Calculated properties

[DD-RSH-CAM] rutile TiO2 (P42/mnm), Cu on Ti's site (remark: further charges may be stable): photoluminescence linewidth at 300 K for recombination of a conduction-band electron with the defect in charge state -1 = 0.71 eV
[HSE06] diamond-cubic carbon, Cuᵢ migration, neutral, unpaired electrons: 1: energy barrier for migration in three dimensions = 0.12 eV
[r2SCAN] hexagonal FeS₂Sc₆ (P6̄2m): local magnetic moment on Fe = 2.13 μ_B
[r2SCAN] rhombohedral Cu₃Mg₂Sc₂ (R3̄m): E_f = -0.14 eV/atom
[r2SCAN] rhombohedral Co₃InS₂Sn (R3̄m), T/K = 300: phonon frequency below which 50% of the heat is carried = 97 1/cm, phonon frequency below which 90% of the heat is carried = 231 1/cm
[r2SCAN] hexagonal CSY₂ (P6₃/mmc): energy above the convex hull = 28 meV/atom, cohesive energy of the solid = 6.21 eV/atom, calculated density = 4.79 g/cc
[G₀W₀@r2SCAN] 2H-cuprous ferrite (P6₃/mmc), start: r²SCAN: fundamental gap from single-shot GW on top of r²SCAN = 1.26 eV, spin-conserving Eg^dir (G0W0/r²SCAN) = 1.36 eV, energy separation between spin-up and spin-down conduction band edges from one-shot GW on r2SCAN = 0.00 eV, energy separation between the spin-up and spin-down valence band maxima in single-shot GW starting from r2SCAN = 0.00 eV; vs experiment: CuFeO2 (delafossite, R-3m): band gap 1.5 eV
[r2SCAN+rVV10] trigonal I₆ScTh (P3̄1m): electron band mass = 1.80 m0
[r2SCAN] tetragonal Cu₂GaMnS₄ (I4̄2m): unscreened intraband plasma energy = 2.40 eV, lowest bare plasma energy over all polarisations = 2.22 eV, lowest-energy plasmon = 1.31 eV, extent of the optically clear region above the plasmon energy = 1.24 eV, total solar absorptance of an opaque surface = 73 %, visible transmittance T_vis at a film thickness of 10 nm = 87 %
[r2SCAN] tetragonal CaFeGe₂Ru (I4̄m2): Vzz(Ru) = 0.03 ×10²¹ V/m², Vzz(Ge) = 5.36 ×10²¹ V/m², germanium electric field gradient (EFG) asymmetry parameter = 0.46, Ge quadrupolar coupling constant CQ (absolute value) = 25.4 MHz, highest nuclear quadrupole resonance frequency of germanium = 4.16 MHz
[r2SCAN+rVV10] monoclinic CsLuP₂Se₇ (C2): Vzz(Cs) = 5.10 ×10²¹ V/m², cesium electric field gradient (EFG) asymmetry parameter = 0.70, Cs quadrupolar coupling constant CQ (absolute value) = 0.423 MHz, highest nuclear quadrupole resonance frequency of cesium = 0.086 MHz, Vzz(Lu) = 4.72 ×10²¹ V/m², lutetium electric field gradient (EFG) asymmetry parameter = 0.93
[r2SCAN] monoclinic FHoMoO₄ (P2₁/c), T/K = 300: lattice thermal conductivity κL = 2.6 W/(m·K), lattice thermal conductivity κl in the absence of isotopic disorder = 2.7 W/(m·K), lattice thermal conductivity κL for 100 nm grains = 2.0 W/(m·K), lattice thermal diffusivity = 1.1 mm²/s, volumetric heat capacity at constant volume = 2.31 MJ/(m³ K), specific-heat-weighted anharmonic phonon linewidth in percent of frequency = 2.8
[r2SCAN+U] brannerite (O₆Ti₂U): energy above the convex hull = 0.0 meV/atom, calculated density = 6.30 g/cc; vs experiment: density 6.35 g/cm³ (brannerite, single crystal)
[r2SCAN] orthorhombic Am₂O₅Ra₃Te (Pmmm): net spin moment = 0.00 μB/atom
[r2SCAN] orthorhombic MgSc (Pmmn): mean Bader basin volume V_Bader of Sc = 21.6 Å³, mean Bader basin volume V_Bader of Mg = 25.6 Å³
[r2SCAN] anti-cotunnite magnesium stannide: mean Bader charge on magnesium atoms = 1.49 e, mean Bader charge on tin atoms = -2.98 e
[r2SCAN] tetragonal BaO₁₂Sr₃Ti₄ (I4mm), Ba_Sr–Sr_Ba double antisite, charge: 0: formation energy of a pair of neighbouring anti-site defects = -0.02 eV
[r2SCAN+U] triclinic CdO₁₄P₄V₂ (P1̄), T/K = 600: lattice thermal conductivity κL = 1.6 W/(m·K), lattice thermal conductivity κl in the absence of isotopic disorder = 1.6 W/(m·K), lattice thermal conductivity κL for 100 nm grains = 1.5 W/(m·K), lattice thermal diffusivity = 0.53 mm²/s, volumetric heat capacity at constant volume = 2.98 MJ/(m³ K), specific-heat-weighted anharmonic phonon linewidth in percent of frequency = 6.2
[r2SCAN+rVV10] orthorhombic Au₂Rb₂SSe (Amm2): mean Bader basin volume V_Bader of Rb = 27.2 Å³, mean Bader basin volume V_Bader of Au = 31.3 Å³, mean Bader basin volume V_Bader of Se = 33.2 Å³, mean Bader basin volume V_Bader of S = 30.2 Å³
[r2SCAN] triclinic iron(II,III) sulfide (P1̄): net spin moment = 0.53 μB/atom; vs experiment: Fe3S4 (Fd-3m): net moment 0.534 μB/atom (at 5 K, from the saturation magnetisation, on a powder of microcrystals)
[r2SCAN+U] (110) orthorhombic BaCrF₅ surface (P2₁2₁2₁), outermost layer half a plane of F, subsurface half a plane of F and F: calculated E_gap at the surface = 2.13 eV
[r2SCAN+rVV10 shifted to the HSE06 gap] triclinic HS₄Tl (P1̄): refractive index at 589 nm for light polarized at 48° to a = 2.27, real part of the refractive index at 589 nm with the electric field 39° off the b axis = 2.46, RI at 589 nm (39° from the c axis) = 2.76
[HSE06 with spin–orbit coupling] monoclinic ordered HfSe₁.₅S₁.₅ (Pm), conduction-band electrons: thermoelectric power at 300 K and a carrier density of 1e+18 cm⁻³ = -580 uV/K, thermoelectric power at 300 K and a carrier density of 1e+19 cm⁻³ = -384 uV/K, thermoelectric power at 300 K and a carrier density of 1e+20 cm⁻³ = -205 uV/K, thermoelectric power at 300 K and a carrier density of 1e+21 cm⁻³ = -56 uV/K
[r2SCAN] orthorhombic Ir₂SnY₂ (Immm): Vzz(Y) = -6.86 ×10²¹ V/m², yttrium electric field gradient (EFG) asymmetry parameter = 0.60, Vzz(Sn) = -14.0 ×10²¹ V/m², tin electric field gradient (EFG) asymmetry parameter = 0.61
[r2SCAN] tetragonal AgBa₂O₅Ta (I4/mmm): calculated band-gap energy = 1.18 eV
[r2SCAN] trigonal Ge₂PdPt₂Sr (P3̄m1): unscreened intraband plasma energy = 5.85 eV, lowest bare plasma energy over all polarisations = 1.84 eV, lowest-energy plasmon = 13.70 eV, plasmonic figure of merit −ε′/ε″ at 633 nm = 0.31, total solar absorptance of an opaque surface = 38 %
[r2SCAN] orthorhombic CuRbS₂Zn (Cmme): energy above the convex hull = 19 meV/atom, cohesive energy of the solid = 3.32 eV/atom, calculated density = 3.98 g/cc; vs experiment: CuRbS2Zn (tetragonal, I4/mmm): density 4.34 g/cm³ (X-ray density)
[r2SCAN] cubic Hf₄Sb₃ (I4̄3d): modulus of rigidity = 62.0 GPa, Young's modulus = 158 GPa, Poisson ratio (ν) = 0.27, calculated density = 11.5 g/cc, modulus of hydrostatic compression = 115 GPa, universal anisotropic index = 0.32
[HSE06@PBE] cubic cesium sodium yttrium chloride (Fm3̄m): calculated band-gap energy = 6.74 eV
[r2SCAN+rVV10] monoclinic AuPS₂ (Cm): elastic stiffness constant C11 = 37.9 GPa, elastic stiffness constant C12 = 19.9 GPa, elastic stiffness constant C13 = 21.4 GPa, elastic stiffness constant C22 = 137 GPa, elastic stiffness constant C23 = 38.2 GPa, elastic stiffness constant C33 = 63.3 GPa
[r2SCAN] orthorhombic B₃HfTi (Cmcm) (remark: metallic, and in good metals electrons carry most of the heat): Pugh ratio (K/G) = 1.03, longitudinal elastic wave velocity (vl) = 8.04 km s⁻¹, shear sound velocity = 5.23 km s⁻¹, mean acoustic wave velocity = 5.73 km s⁻¹, Debye temperature = 787 K, amorphous limit of the lattice thermal conductivity = 2.2 W/(m·K)
[r2SCAN with HSE06 band edges] tetragonal strontium titanate, Al(Ti) defect (remark: By its imaginary polar vibration the perfect crystal would distort at 0 K, and these numbers are for the undistorted form): (-1/+1) charge transition level below the CBM = 2.94 eV